Calculated properties

| crystal | space group | case | theory | remark | result | measured |
|---|---|---|---|---|---|---|
| Si2N2O | Cmc21 | F on O's site next to a vacancy of N | r²SCAN | F_O–v_N(0) can rearrange into a lower defect; F_O–v_N can rearrange into a lower defect | metastable transition level above valence band (+1/0) 1.44 eV | - |
| MgTaMn4 | F-43m | - | r²SCAN | - | states at the Fermi level 0.52 per eV per atom | - |
| TiFe2Ir | F-43m | - | r²SCAN | - | volume 13 Å³ per atom | - |
| Y4MnOS6 | P63mc | - | r²SCAN | - | electron density of states mass 3.0 m_e; effective density of conduction states at 300 K 1.3e+20 per cm³; distance to the next conduction band of its spin 0.03 eV; hole mass 2.3 m_e; hole density of states mass 3.8 m_e; effective density of valence states at 300 K 1.9e+20 per cm³ | - |
| FrK2F3 | P-3m1 | - | r²SCAN | - | electron density of states mass 0.44 m_e; effective density of conduction states at 300 K 7.4e+18 per cm³; distance to the next conduction band 1.26 eV; hole mass 20 m_e; hole density of states mass 22 m_e; effective density of valence states at 300 K 2.6e+21 per cm³ | - |
| ScNbSnC | P-6m2 | - | r²SCAN | - | plasma frequency 3.65 eV; rms Fermi velocity 4.21 ×10⁵ m/s; resistivity times mean free path 18.2 ×10⁻¹⁶ Ω m²; lowest plasma frequency 1.41 eV; highest plasma frequency 4.35 eV; resistivity times mean free path along best axis 12.9 ×10⁻¹⁶ Ω m² | - |
| Ba2CaZn3O3S3 | R3 | biaxial ε∥ = -1.5%, (0001) plane | r²SCAN+D3(BJ) | - | mean electronic relative permittivity 4.609; long-wavelength refractive index (mean over directions) 2.147; birefringence (extraordinary less ordinary index) -0.192 | - |
| Cr2FeIr8 | C2/m | - | r²SCAN | - | electrons per atom (filled shells, Cr 3d) 5.0; band centre from the Fermi level (filled shells, Cr 3d) -2.35 eV; electrons per atom (filled shells, Fe 3d) 6.5; band centre from the Fermi level (filled shells, Fe 3d) -3.58 eV; electrons per atom (filled shells, Ir 5d) 7.9; band centre from the Fermi level (filled shells, Ir 5d) -3.70 eV | - |
| rhombohedral perovskite lanthanum gallate | - | - | DD-r²SCANH | - | theoretical band gap 6.5 eV | LaGaO3 (Pnma): band gap = 4.4 eV |
| CaCu6Ga6 | Immm | - | r²SCAN | - | theoretical band gap 0.0 eV | - |
| bismuth pyrotitanate | P31 | gap: own, wavelength: 589, thickness: 500 | r²SCAN with independent particles and r²SCANh's gap, where absorption reaches 1 per μm | - | photon energy at which absorption reaches 1 per μm 3.76 eV | - |
| SrPt4Ga2 | P42/mnm | - | r²SCAN | - | mean Bader charge (Sr) 1.41 e; mean Bader charge (Pt) -0.67 e; mean Bader charge (Ga) 0.63 e | - |
| TiNbCo8Cu2 | Cm | Pd substituting for Cu (next to 12 Co, 3 Cu and 1 Nb), 1 in 6 | SOGGA11 | - | density of states within about 0.4 eV of the Fermi level 1.504 states/eV per atom; spin polarisation near the Fermi level -36.68 %; net spin moment of the cell 20.89 μB; largest spin moment on one atom 1.307 μB | - |
| LuYO2(O2) | Cm | hole carriers | r²SCAN + spin-orbit coupling | - | highest power factor over relaxation time (300 K) 15 ×10¹⁰ W/(m K² s); highest power factor over relaxation time (600 K) 40 ×10¹⁰ W/(m K² s); highest power factor over relaxation time (900 K) 48 ×10¹⁰ W/(m K² s) | - |
| Ir4Si5 | P21/m | n-type conduction | r²SCAN + spin-orbit coupling | The undoped crystal's own electrons and holes change the coefficient by 10 μV/K or more up to 10²¹ per cm³ at 300 K, up to 10²¹ at 600 K and up to 10²¹ at 900 K, and the second set's often at heavier doping and lower temperature too. Those values hang on the overlap, and on giving electrons and holes the same relaxation time. HSE06 gives these bands no gap | Seebeck coefficient at 600 K (doping 1e+18 per cm³) -3 μV/K; Seebeck coefficient at 600 K (doping 1e+19 per cm³) -3 μV/K; Seebeck coefficient at 600 K (doping 1e+20 per cm³) -3 μV/K; Seebeck coefficient at 600 K (doping 1e+21 per cm³) -1 μV/K | - |
| Mg6GeO8 | Fm-3m | Ge vacancy, in the growth that favours it most | r²SCAN with HSE06 band edges | - | formation energy with Fermi level at valence band top (charge -3) 14.74 eV; formation energy with Fermi level at valence band top (charge -4) 19.27 eV | - |
| NaLi4TaO5 | C2/m | - | r²SCAN | - | hole mass (at 25° from [101]) 1.4 m_e; hole mass (along b) 1.5 m_e; hole mass (at 3° from [10−1]) 12 m_e | - |
| Fe3ZnGe | R-3m | - | r²SCAN | - | nearest neighbours (Fe–Ge) 2.49 Å; nearest neighbours (Fe–Zn) 2.54 Å | - |
| aluminum orthovanadate | I-4 | Si_V | r²SCAN with HSE06 band edges | further charges may be stable | unpaired electrons (charge 0) 1; unpaired electrons (charge -1) 0.00 | - |
| Cu2CrSiSe4 | Pmn21 | under biaxial strain of +3.6% in the (100) plane, other dimensions fixed | PBEsol+DMFT | - | largest lasting moment of a d shell in the paramagnet 4.566 μB; largest instantaneous moment of a d shell 4.619 μB | - |
| Rb2LiCrI6(10-10) | P-3m1 | 6.8 Å slab | r²SCAN+SOC | doubtful: it includes the strain energy of another functional's geometry | surface energy 0.1 J/m² | - |
| Tl3Zn2MnF9 | P-3m1 | - | HSE06 | - | theoretical least direct gap 4.71 eV; theoretical band gap with spin-orbit coupling 4.43 eV | - |
| Ti4IrRh(101) | P4/mmm | 11.6 Å slab | r²SCAN+SOC | - | surface energy 2.5 J/m² | - |
| ordered CdTe0.25Se0.75 | R3m | temperature: 300 | Boltzmann equation in the hybrid HSE06 | - | mean lattice thermal conductivity at 300 K by the Boltzmann equation in HSE06 5.45 W/(m K); lattice thermal conductivity in its worst direction at 300 K by the Boltzmann equation in HSE06 4.91 W/(m K); ratio of the best direction's lattice thermal conductivity to the worst's at 300 K by the Boltzmann equation in HSE06 1.17; mean width of the phonons, as a share of their frequency, at 300 K by the Boltzmann equation in HSE06 2.80 %; share of the lattice thermal conductivity that is tunnelling between modes at 300 K by the Boltzmann equation in HSE06 2.00 % | - |